Task: estimate the DFT (r2SCAN) result for Sc6Pd7Al16 [Fm-3m].
Answer: bulk elastic modulus 123 GPa

Task: estimate the AMSET without the carriers' screening of phonons (r2SCAN's bands fitted to HSE06's, with spin-orbit coupling) result for BaIn2As2 [P2/m, no. 10] (temperature: 300, bands: hse06, carriers: electrons, doping: 18).
Answer: S (AMSET, n-type, 10¹⁸ cm⁻³, 300 K) -227 μV K⁻¹, maximum n-type power factor at 300 K (AMSET) 4.3 μW/(cm K²), maximum n-type power factor along the best axis at 300 K (AMSET) 6.2 μW/(cm K²), best-to-worst-axis S²σ ratio at 300 K from AMSET, at the electron concentration that maximizes the best-axis S²σ 3.7 and peak n-type ZT at 300 K with an assumed lattice thermal conductivity 0.12

Task: estimate the hybrid DFT (HSE06) result for amorphous Ge31Si8Se61 (remark: a learned potential made the glass).
Answer: calculated gap without tail states 2.238 eV

Q: What does r2SCAN with HSE06 band edges give for a Mn-on-Nb substitution (MnNb) in tetragonal scheelite LuNbO4 (remark: further charges may be stable)?
A: The (+1/+2) defect level above the top of the valence band is 0.74 eV, the (+1/+2) defect level below the bottom of the conduction band is 4.61 eV, the (0/+1) defect level above the top of the valence band is 1.26 eV, the donor ionization energy (0/+1) is 4.09 eV, the acceptor ionization energy (-1/0) is 2.71 eV and the (-1/0) defect level below the bottom of the conduction band is 2.64 eV.

Q: What does DFT (r2SCAN) give for Fe2Bi3 [R-3c, no. 167] (remark: metallic, and in good metals electrons carry most of the heat)?
A: The Pugh's ratio B/G is 1.82, the longitudinal wave velocity is 3.09 km/s, the S-wave velocity V_S is 1.74 km/s, the average sound speed v_avg is 1.94 km/s, the θ_D is 200 K and the κ_min is 0.44 W/m·K.

Q: What does hybrid DFT (HSE06) give for Li3PuTi2Se6 [C2/m, no. 12]?
A: The calculated smallest direct band-gap energy E_g,dir is 0.98 eV.

Q: What does r2SCANh give for ZnGeAsP [Cc, no. 9]?
A: The magnetization M is 0.00 μB/atom.

Q: What does SevenNet-l3i5 (machine-learned potential) give for CaPdN [P4_2/mmc, no. 131]?
A: The average volume per atom is 16.6 Å3/atom.

Task: estimate the r2SCAN+rVV10 result for Na2AgCaBr5 [Cmc2_1, no. 36].
Answer: average volume per atom 29.1 Å3/atom

Task: estimate the hybrid DFT (HSE06) result for C22H24O6S2 [P-1].
Answer: calculated smallest direct band-gap energy E_g,dir 4.43 eV and calculated E_g^SOC 4.43 eV

Task: estimate the DFT (r2SCAN) result for M23C6-type Mo2Cr21C6.
Answer: J_s 0.047 T and P(E_F) -1 %

Q: What does hybrid DFT (HSE06) give for a Ga-on-Li antisite defect (GaLi) in LiGaSi2O6 clinopyroxene [C2/c, no. 15] (remark: further charges may be stable; The perfect crystal gains by a distortion that a defect or a carrier set off in another calculation, so it is probably unstable at 0 K, and these numbers are for the undistorted form)?
A: The (+1/+2) defect level above the top of the valence band is 3.79 eV, the (+1/+2) defect level below the bottom of the conduction band is 2.73 eV, the (0/+1) defect level above the top of the valence band is 4.16 eV and the donor ionization energy (0/+1) is 2.35 eV.

Task: estimate the DFT (r2SCAN) result for LaZn4Ga2 [Cmmm, no. 65].
Answer: bulk elastic modulus 81 GPa

Q: What does DFT-PBEsol give for NbWMo2Si8 [P4/mmm, no. 123]?
A: The electron-phonon resistivity at 300 K is 21.4 μΩ-cm.

Q: What does DFT (r2SCAN) give for FeZn5 [Cmmm, no. 65]?
A: The stiffness coefficient c44 is 77.3 GPa, the stiffness coefficient c55 is 68.4 GPa and the stiffness coefficient c66 is 74.8 GPa.

Q: What does DFT (r2SCAN) give for Li4PtGeO6 [C2]?
A: The average partial charge on lithium by Bader partitioning is 0.90 e, the average partial charge on platinum by Bader partitioning is 1.52 e, the average partial charge on germanium by Bader partitioning is 2.46 e and the average partial charge on oxygen by Bader partitioning is -1.27 e.

Task: estimate the DFT (r2SCAN) result for CdS(0001) contacted by TiSb2.
Answer: interfacial energy γ 0.16 J m-2

Q: What does hybrid DFT (HSE06) give for gamma-Ge3N4 [Fd-3m, no. 227] (-2.4% isotropic strain within the (110) plane)?
A: The photon energy at which the absorption coefficient reaches 10 μm⁻¹ is 5.619 eV, the reflectivity R(λ = 589 nm) is 15.90 %, the refractive index at a wavelength of 589 nm is 2.326, the optical constant k at λ = 589 nm is 0.000, the refractive index at a wavelength of 193 nm is 2.953 and the optical constant k at λ = 193 nm is 0.378.
When unstrained Ge3N4 (Fd-3m) is measured, the refractive index is 2.4 (Brillouin scattering combined with laser ultrasonics).

Q: What does DFT (r2SCAN) give for Ir3Te4Se2 [C2/m, no. 12]?
A: The unscreened intraband plasma energy is 2.01 eV, the minimum principal-axis bare plasma energy ħω_p,min is 1.45 eV, the lowest plasmon frequency is 20.40 eV, the solar absorptance α_s (opaque) is 55 %, the visible light transmittance of a 10 nm film is 25 % and the hyperbolic window width is 0.08 eV.

Q: What does DFT (r2SCAN) give for Ba3Au4Ga4 [Immm, no. 71]?
A: The R at λ = 450 nm is 57 %, the R at λ = 550 nm is 59 %, the R at λ = 633 nm is 62 % and the R at λ = 650 nm is 62 %.

Q: What does DFT (r2SCAN) give for a random alloy of Ag0.733Cu0.267AlO2 [R-3m]?
A: The E_f is -2.20 eV atom⁻¹.

Task: estimate the r2SCAN with HSE06 band edges result for the Hf self-interstitial (Hf_i) in Li2HfO3 [C2/c, no. 15] (remark: further charges may be stable).
Answer: (+2/+4) defect level above the top of the valence band 4.74 eV, (+2/+4) defect level below the bottom of the conduction band 1.28 eV, (0/+2) defect level above the top of the valence band 5.26 eV, (0/+2) defect level below the bottom of the conduction band 0.76 eV, acceptor ionization energy (-1/0) 5.66 eV and (-1/0) defect level below the bottom of the conduction band 0.36 eV

Q: What does DFT (r2SCAN) give for Y2WCrC3 [Cm]?
A: The free-carrier plasma frequency is 2.51 eV, the r.m.s. Fermi speed is 2.81 ×10⁵ m/s, the product of electrical resistivity ρ and carrier mean free path λ is 24.3 ×10⁻¹⁶ Ω m², the minimum plasma energy ħω_p is 1.58 eV, the plasma frequency along the direction where it is highest is 3.16 eV and the electrical resistivity times electron mean free path (ρ·λ) for transport along the best axis is 16.7 ×10⁻¹⁶ Ω m².

Q: What does DFT (r2SCAN) give for EuAgAs [P63/mmc]?
A: The zz component of the As electric-field-gradient tensor in its principal axis system is -9.88 ×10²¹ V/m², the (V_xx − V_yy)/V_zz at the As site is 0.00, the magnitude of e²qQ/h at the As site is 74.3 MHz and the highest nuclear quadrupole resonance frequency of arsenic is 37.2 MHz.

Q: What does DFT (r2SCAN) give for TiVGa2 [P4/mmm, no. 123]?
A: The R at λ = 450 nm is 48 %, the R at λ = 550 nm is 48 %, the R at λ = 633 nm is 49 % and the R at λ = 650 nm is 49 %.

Q: What does DFT (r2SCAN) give for ZnBeS2 [Cm, no. 8]?
A: The electronic dielectric constant is 5.22, the ionic permittivity is 2.79, the RI is 2.28, the birefringence is 0.028, the electronic zero-frequency reflectivity R(0) is 0.153 and the electronic contribution to the polarizability is 9.40 Å³ per formula unit.

Q: What does r2SCAN + spin-orbit coupling give for electrons in Ba2SnS4 [P21/c]?
A: The 600 K Seebeck coefficient when doped to 1e+18 carriers per cubic centimeter is -510 μV K⁻¹, the 600 K Seebeck coefficient when doped to 1e+19 carriers per cubic centimeter is -315 μV K⁻¹, the 600 K Seebeck coefficient when doped to 1e+20 carriers per cubic centimeter is -144 μV K⁻¹ and the 600 K Seebeck coefficient when doped to 1e+21 carriers per cubic centimeter is -52 μV K⁻¹.

Task: estimate the DFT (r2SCAN) result for Cd5OS4 [I-4m2, no. 119].
Answer: modulus of rigidity (G) 16.3 GPa, modulus of elasticity 45.3 GPa, Poisson's ratio σ 0.39, theoretical density 5.07 g/cc, modulus of hydrostatic compression 66.1 GPa and Ranganathan–Ostoja-Starzewski anisotropy index 1.4

Q: What does DFT (r2SCAN) give for BaMg2Zn2Sn2 [R-3m, no. 166]?
A: The hyperbolic window width is 0.00 eV and the interband ε_2 averaged over 800–2500 nm is 23.

Task: estimate the DFT (r2SCAN) result for VNi2P3 [Pmc2_1, no. 26].
Answer: stiffness coefficient c44 95.1 GPa, stiffness coefficient c55 114 GPa and stiffness coefficient c66 99.9 GPa

Q: What does r2SCAN+rVV10 give for amorphous indium tin silicon oxide (Sn/(In+Sn+Si) = 0.32, Si/(In+Sn+Si) = 0.14) (remark: a learned potential made the glass)?
A: The density (d) is 6.138 g/cc, the modulus of elasticity is 104.759 GPa, the ⟨CN_cation⟩ is 5.518, the mean bond length is 2.073 angstrom and the energy of formation ΔE_f is -1.950 eV atom⁻¹.

Q: What does r2SCAN+rVV10 give for RbYTe2 [P6_3/mmc, no. 194]?
A: The Rb-projected mean phonon frequency is 76 cm⁻¹, the Y-projected mean phonon frequency is 128 cm⁻¹ and the Te-projected mean phonon frequency is 95 cm⁻¹.